Computed values

r²SCAN+rVV10 run on RbAuTe (No. 51) finished: EFG tensor eigenvalue Vzz for Rb = 2.66 ×10²¹ V/m², rubidium electric field gradient (EFG) asymmetry parameter = 0.64, magnitude of the Rb quadrupole coupling constant = 8.59 MHz, highest nuclear quadrupole resonance frequency of rubidium = 4.58 MHz, EFG tensor eigenvalue Vzz for Te = -37.0 ×10²¹ V/m², tellurium electric field gradient (EFG) asymmetry parameter = 0.60
MN12-SX run on Na2PtSe2 (Cmc21), +2.4% uniaxial strain along [010] finished: calculated lowest direct bandgap = 2.568 eV
r²SCAN+rVV10 run on cubic Y2Ti2O7 (110) covered by cubic CdS (110) finished: work of separation = 0.505 J m-2, minimum distance across the interface d_min = 2.22 Å, interface dipole Δ = 1.06 eV
DFT-PBEsol run on W2Be (No. 140) finished: net magnetic moment μ = 0.0 μ_B/atom
r²SCAN + spin-orbit coupling run on Ag2Zn3F8 (No. 12), electron carriers finished: Seebeck coefficient S at room temperature and doping concentration 1e+18 cm⁻³ = -404 μV K⁻¹, Seebeck coefficient S at room temperature and doping concentration 1e+19 cm⁻³ = -213 μV K⁻¹, Seebeck coefficient S at room temperature and doping concentration 1e+20 cm⁻³ = -68 μV K⁻¹
DFT-r2SCAN run on Rh2SnGe (No. 14) finished: EFG tensor eigenvalue Vzz for Sn = 9.74 ×10²¹ V/m², tin electric field gradient (EFG) asymmetry parameter = 0.94, EFG tensor eigenvalue Vzz for Ge = -6.62 ×10²¹ V/m², germanium electric field gradient (EFG) asymmetry parameter = 0.80, magnitude of the Ge quadrupole coupling constant = 31.4 MHz, highest nuclear quadrupole resonance frequency of germanium = 4.95 MHz
PET-OMat-S (machine-learned potential) run on CsMgBr3 (No. 194) (remark: without LO-TO splitting) finished: highest Γ-point phonon frequency = 309 cm^-1
DFT-r2SCAN run on AgPdGaO4 (No. 74) finished: 4d orbital population per Ag atom (occupied states) = 9.7, Ag 4d-band center vs. VBM (occupied states) = -1.92 eV, 4d orbital population per Pd atom (occupied states) = 8.0, Pd 4d-band center vs. VBM (occupied states) = -4.09 eV, 4s orbital population per Ga atom (occupied states) = 0.5, Ga 4s-band center vs. VBM (occupied states) = -6.38 eV
DFT-PBEsol run on orthorhombic NiGe (Pnma), +2% uniaxial strain along [001] (remark: without LO-TO splitting) finished: highest Γ-point phonon frequency = 277 cm^-1
DFT-r2SCAN run on BaSeO3 (No. 11), (10-1) slab, terminated by Se over 2 O finished: energy of occupied surface states above the valence band maximum = 0.18 eV, isotropic part of the surface stress tensor (positive for tension) = 0.2 N/m
DFT-r2SCAN run on K2LiCoH6 (No. 164) finished: 3p orbital population per K atom (occupied states) = 6.0, K 3p-band center vs. VBM (occupied states) = -13.33 eV, 3d orbital population per Co atom (occupied states) = 8.0, Co 3d-band center vs. VBM (occupied states) = -0.64 eV, 1s orbital population per H atom (occupied states) = 1.4, H 1s-band center vs. VBM (occupied states) = -2.49 eV
DFT-r2SCAN run on Ti2MoAl3 (No. 65) finished: real part of the dielectric constant at a wavelength of 633 nm = 0.08, ε2 at 633 nm = 21
CAM-B3LYP run on C10H14MgN4O8 (No. 2), +1.5% equibiaxial strain in (001) finished: calculated lowest direct bandgap = 8.096 eV
DFT-HSE06 run on Ga2SeTe2 (No. 9), -1.5% equibiaxial strain in (010) finished: calculated band-gap energy = 1.9 eV [measured: unstrained Ga2SeTe2 (defect zincblende with ordered vacancy planes, F-43m): band gap 1.22 eV (optical transmission and reflectance)]
DFT-r2SCAN run on Pm2ScRhO6 (P21/c) finished: electron effective mass along a direction 5° from the reciprocal axis c* = 0.86 mₑ, me* at 5° from a = 1.5 mₑ, electron effective mass along the b axis = 1.5 mₑ
HSE06 + spin-orbit coupling run on Hg0.5Zn0.5Se/CdS on InP(110) finished: band offset CBM(CdS) − CBM(Hg0.5Zn0.5Se) = 0.433 eV, band offset VBM(Hg0.5Zn0.5Se) − VBM(CdS) = 0.804 eV, calculated bandgap of Hg0.5Zn0.5Se = 0.850 eV, calculated bandgap of CdS = 2.087 eV
DFT-PBEsol run on Ti2TaPd (No. 123) finished: lowest Γ-point phonon frequency excluding acoustic modes (imaginary reported as negative) = 117.0 cm^-1, ρph(300 K) in the ab plane = 16.18 μΩ·cm, ρph(300 K) along c = 33.07 μΩ·cm, total EPC strength λ = 0.451, electronic mean free path ℓ at room temperature = 4.710 nm
r²SCAN+rVV10 run on PaBr4F (No. 87) finished: electron m* (∥ c) = 34 mₑ
r²SCAN+U run on Y2CoPtO6 (P21/c) finished: E_above_hull = 28 meV per atom, ρ = 7.58 g/cm³, formation energy with SOC = -2.514 eV atom⁻¹
AMSET without the carriers' screening of phonons (r²SCAN's bands fitted to HSE06's, with spin-orbit coupling) run on Y3GaS6 (No. 36) finished: AMSET electron drift mobility at T = 600 K = 6 cm2/V·s, AMSET power factor at 600 K and optimal electron doping = 7.1 μW/(cm K²), Seebeck coefficient calculated with AMSET at 600 K and an electron concentration of 10¹⁹ cm⁻³ = -457 μV K⁻¹, ZT at optimal n-type doping (T = 600 K, assumed κL) = 0.36, μe (AMSET, 600 K, second-best axis) = 5 cm2/V·s, electron POP scattering rate at 600 K (undoped crystal) = 301.3 per ps
r²SCAN+D3(BJ)-ATM run on BaCaCdAs2 (No. 36), (010) slab, 8.8 Å thick layer finished: surface ionization potential = 2.5 eV
r²SCAN+rVV10 run on Tl2TbScTe4 (No. 10) (remark: 4f levels left out) finished: calculated band-gap energy = 0.3 eV
DFT-HSE06 run on Mn2NiSn (No. 123) finished: ΔEf = -0.1 eV atom⁻¹
r²SCAN+rVV10 run on C11H11NO4S (P-1) finished: nearest-neighbour bond length d(H–O) = 1.03 Å, nearest-neighbour bond length d(C–H) = 1.08 Å, nearest-neighbour bond length d(C–O) = 1.26 Å, dNN(C–C) = 1.39 Å, nearest-neighbour bond length d(C–N) = 1.43 Å, nearest-neighbour bond length d(O–S) = 1.44 Å